Calculated properties

CaZrPbO5 (No. 2), +2.4% [100] uniaxial strain
functional: DFT (PBEsol)
volume per atom: 14.2 Å^3/atom

Ga2SeS (P3m1)
functional: rVV10
volume per atom: 24.0 Å^3/atom

Mg5PdPb (P4/mmm)
functional: DFT (r2SCAN)
volume per atom: 21.6 Å^3/atom

Bi4YIn3O12 (No. 1)
functional: MACE-MPA-0 (machine-learned potential)
volume per atom: 14.9 Å^3/atom

K2Ag2NpSe4 (C2/m)
functional: r2SCAN+rVV10
volume per atom: 26.3 Å^3/atom

Zr4AuGe (No. 97)
functional: DFT (PBEsol)
volume per atom: 20.0 Å^3/atom

Rb3Ag2HP4O14 (P-1)
functional: DFT (r2SCAN)
volume per atom: 15.5 Å^3/atom

Ti2Co2CuAl5 (No. 127)
functional: DFT (r2SCAN)
volume per atom: 14.1 Å^3/atom

GaPbIO6 (No. 149)
functional: B3LYP
volume per atom: 14.4 Å^3/atom

Ca2FeO2F2 (No. 139)
functional: PET-OMat-S (machine-learned potential)
volume per atom: 13.4 Å^3/atom

MoPt2 (No. 71), +2% (010) biaxial strain
functional: hybrid DFT (HSE06)
volume per atom: 15.2 Å^3/atom
lab value: unstrained MoPt2 (Immm): volume 14.77 Å³/atom (diffraction)

YTiPt6 (No. 123)
functional: DFT (r2SCAN)
volume per atom: 16.1 Å^3/atom

PbSiAsO6 (No. 149)
functional: r2SCAN+rVV10
volume per atom: 11.1 Å^3/atom

Nb4GaC2P (No. 187), under 3 GPa pressure
functional: DFT (r2SCAN)
volume per atom: 13.9 Å^3/atom

Sc2Cu6Ge (No. 12), under 3 GPa pressure
functional: DFT (r2SCAN)
volume per atom: 14.0 Å^3/atom

Pd2Bi3 (No. 194)
functional: DFT (r2SCAN)
volume per atom: 24.8 Å^3/atom